| Formula | Space group | Case | observed | Theory | θD from elastic constants [K] |
|---|---|---|---|---|---|
| MoAlB MAB phase | Cmcm | - | Debye temperature = 676 K (from the low-temperature heat capacity, on a polycrystal) | PBEsol | 704.9 |
| RuAgCu2 | P3m1 | - | - | r2SCAN | 319.9 |
| NbW2 | I4/mmm | - | - | PBEsol | 367.7 |
| anatase (titanium dioxide) | - | under 2.5 GPa pressure | TiO2 (rutile, P42/mnm) at ambient pressure: Debye temperature = 780.1 K (298 K, from elastic constants, Hill average of single-crystal elastic constants, ultrasonic pulse) | PBEsol | 574.9 |
| AlIn2P3 | Imm2, No. 44 | - | - | PET-OMAD-S (machine-learned potential) | 328.2 |
| ZrCO4 | I41/amd, No. 141 | - | - | LDA | 773.2 |
| rock-salt cesium chloride | - | - | CsCl (CsCl structure, Pm-3m): Debye temperature = 159 K (298 K, from elastic constants, from room-temperature elastic constants) | PET-OMAD-S (machine-learned potential) | 133.8 |
| VWN2 | P-6m2, No. 187 | - | - | PBEsol | 714.6 |
| wurtzite copper(I) chloride | - | - | CuCl (F-43m): Debye temperature = 179 K | PBEsol | 199.6 |
| In2NAs | P-4m2, No. 115 | - | - | PBEsol | 249.6 |
| TiRu | Pm-3m, No. 221 | using the RuAl cell parameters | - | PW91 | 525.6 |
| barium copper sulfur fluoride (BaCuSF) | P4/nmm, No. 129 | - | - | PBEsol | 300.7 |